When ScMg2Ni7B2 (R-3m) is calculated with r²SCAN, the crystal density is 6.23 g/cm³, the formation energy with respect to competing phases is -27 meV atom⁻¹, the cohesive energy (E_coh) is 4.78 eV per atom and the electronic DOS g(EF) is 0.33 per eV per atom.

When α-titanium is calculated with LDA (remark: doubtful), the density of states within about 0.2 eV of the Fermi energy is 1.136 states/eV per atom.

When Zr3Zn (I4/mmm) is calculated with r²SCAN, the mean atomic volume is 20.6 Å³ per atom.

We ran HSE on ScBeAsSe (P3m1, trigonal) and found that its calculated minimum vertical gap between the valence and conduction bands is 2.00 eV.

We ran MACE-MPA-0 (machine-learned potential) on InGaTe2 (P4/mmm, tetragonal) and found that its B0 is 44 GPa.

When YIn2Cu3O6 (C2/m, monoclinic) (uniaxial strain ε = +1.2% along [001]) is calculated with GGA-PBEsol, the mean atomic volume is 14.2 Å³ per atom.

We ran HSE on Zn3Sn2ON4 (Cc, monoclinic) and found that its calculated band gap is 1.26 eV.

When Li2Sb (Pmmn) is calculated with r²SCAN, from the optical spectrum, the Drude plasma energy ħω_p is 5.29 eV.

We ran LDA on Li2CuGe (F-43m, cubic) (in the unit cell of Li2AuGe) and found that its density of states within about 0.2 eV of the Fermi energy is 0.281 states/eV per atom and its average vF is 8.840 10⁵ m/s.

We ran r²SCAN+U on MnAlVO4 (Imma, orthorhombic) and found that its formation energy is -2.72 eV per atom.

We ran GW (G₀W₀@PBE) on cesium chloride (CsCl) (P63/mmc, hexagonal) and found that its calculated band gap is 7.25 eV. As measured, CsCl (Pm-3m) has a band gap of 8.3 eV.

When CaSiBr (P-3m1, trigonal) is calculated with r²SCAN+rVV10, the spectral bandwidth of optical hyperbolicity is 0.00 eV, the C* is 11, the L* is 60, the color coordinate a* is 1, the b* is -11 and the flat-surface absorptance averaged over the solar spectrum is 71 %.

We ran r²SCAN+rVV10, from the optical spectrum on RbRh2P2 (I4/mmm, tetragonal) and found that its Drude plasma energy ħω_p is 3.48 eV.

We ran PBE+D3(BJ) on sodium zinc antimonide (NaZnSb) (P4/nmm, tetragonal) (at p = 1 GPa) (remark: doubtful: the cell isn't fully relaxed) and found that its mean atomic volume is 22.7 Å³ per atom. Measurements on NaZnSb (P4/nmm) at ambient pressure find a volume of 24.61 Å³/atom (diffraction).

When HfZrTc (I4mm, tetragonal) is calculated with r²SCAN (remark: the magnetic order is undecided), the maximum magnetic moment on an individual atom is 0.28 Bohr magnetons, the saturation magnetisation μ_0M_s is 0.00 T, the absolute DOS spin polarization at EF is 0.0 % and the ferromagnetic stabilization energy relative to the lowest competing magnetic order is -2.6 meV per magnetic atom.

When molybdenum diselenide (MoSe2) (P63/mmc, hexagonal) is calculated with derived from HSE06+D3 and from r²SCAN's bands fitted to HSE06's (with spin-orbit coupling), the calculated Eg^SOC is 1.10 eV. Experiment gives it a band gap of 1.1 eV (2H, indirect, bulk).

When ScGaAl2N4 (R3m, rhombohedral) is calculated with GGA-PBEsol, the crystal density is 5.020 g/cm³, the mean nearest-neighbour (NN) spacing is 2.082 Å, the unit-cell edge length a is 2.980 Å, the lattice constant c is 29.00 Å and the average nearest-neighbor distance at the 6-coordinate Ga site is 2.109 Å.

We ran phonons alone in r²SCAN, at 300 K on CaMgAg2 (Fm-3m, cubic) and found that its electron mean free path λ at 300 K (r2SCAN) is 7.4 nm.

When Li3Mg3Cu (R3m, rhombohedral) is calculated with r²SCAN, the formation energy with respect to competing phases is 44 meV atom⁻¹ and the electronic DOS g(EF) is 0.39 per eV per atom.

We ran r²SCAN on Zr5Ga4(10-11) surface (P63/mcm, hexagonal) and found that its surface energy per unit area is 1.79 J/m2.

We ran phonons alone in PBEsol, at 300 K on YAlGe (Cmcm, orthorhombic) and found that its electron mean free path λ (300 K) is 12.4 nm.

We ran optB88-vdW on a 2D form of HfPtS2Se2 (Pm, monoclinic) (1-layer) and found that its cleavage energy is 0.44 J/m2.

When Ge2O3S (C2, monoclinic) is calculated with r²SCAN, the Fröhlich coupling constant for electrons is 1.43, the electron Fröhlich polaron binding energy E_pol is 88.5 meV, the mean longitudinal optical phonon energy ħω_LO is 61 meV, the high-frequency dielectric constant ε∞ used in the polaron model is 3.26 and the static dielectric constant ε0 in the Fröhlich polaron model is 5.9.

We ran r²SCAN with spin-orbit coupling on thorium diarsenide (ThAs2) (Pnma, orthorhombic) and found that its r2SCAN+SOC band gap is 0.00 eV.